Simulation summary

| crystal | symmetry | case | functional | average volume per atom [Å³ per atom] | lab value |
|---|---|---|---|---|---|
| orthorhombic Th₃C₂O | #71 | - | DFT-r2SCAN | 18.4 | - |
| monoclinic Ni₃Au₈ | #12 | - | DFT-r2SCAN | 15.7 | - |
| monoclinic Ba₄Mg₃Zn₂ | #12 | - | DFT-r2SCAN | 37.6 | - |
| triclinic Cd₂Hg₄Se₃S₃ | #1 | -1% biaxial strain in the (010) plane | DFT-PBEsol | 26.7 | - |
| LiAgAl2Te4 | I-42m | - | DFT-HSE06 | 30.1 | - |
| hexagonal CaAuBi | #186 | - | r²SCAN+rVV10 | 25.7 | CaAuBi (F-43m): volume 26.80 Å³/atom (diffraction) |
| trigonal Ni₃AuSn₂ | #164 | - | DFT-PBEsol | 14.6 | - |
| tetragonal CaLaCo₄P₄ | #123 | - | DFT-r2SCAN | 15.0 | - |
| tetragonal GdYbV₂O₈ | #119 | - | DFT-r2SCAN | 13.3 | - |
| orthorhombic Mo₃Ni | #65 | - | MACE-MPA-0 (machine-learned potential) | 14.6 | - |
| γ′-TaCo₃ | - | -0.75% biaxial strain in the (001) plane | SCAN | 11.4 | unstrained TaCo3 (Pm-3m): volume 12.36 Å³/atom (diffraction) |
| orthorhombic ordered In₀.₅Al₀.₅N | #26 | - | DFT-r2SCAN | 12.8 | - |
| monoclinic C₂H₆O₂N₄ | #14 | - | r²SCAN+rVV10 | 7.8 | volume 8.79 Å³/atom (293 K, diffraction) |
| Rb2Be3S4 | Ibam | - | DFT-r2SCAN | 20.0 | - |
| tetragonal ordered CaMgSi₀.₇₅Ge₀.₂₅ | #107 | +1% biaxial strain in the (001) plane | DFT-r2SCAN | 23.7 | - |
| cubic Ba₂ZnWO₆ | #225 | - | r²SCAN+U | 13.4 | volume 13.37 Å³/atom (diffraction) |
| MgP3 | R-3m | - | DFT-PBEsol | 18.6 | - |
| Ag3TiF7 | R3m | +1% uniaxial strain along [11-20] | DFT-PBEsol | 13.1 | - |
| rhombohedral ordered IrBiTe₀.₂₅S₀.₇₅ | #146 | - | DFT-PBEsol | 20.3 | - |
| tetragonal Cu₂AuSbSe₄ | #121 | - | DFT-PBEsol | 23.4 | - |
| CrIrTe | Cmcm | - | HSE06+D3(BJ) | 18.4 | - |
| monoclinic Na₂BaCeCl₈ | #10 | - | r²SCAN+rVV10 | 27.0 | - |
| monoclinic Na₂CrZr₂Se₆ | #12 | - | DFT-r2SCAN | 24.5 | - |
| In2NP | P3m1 | -0.75% biaxial strain in the (0001) plane | DFT-HSE06 | 20.0 | - |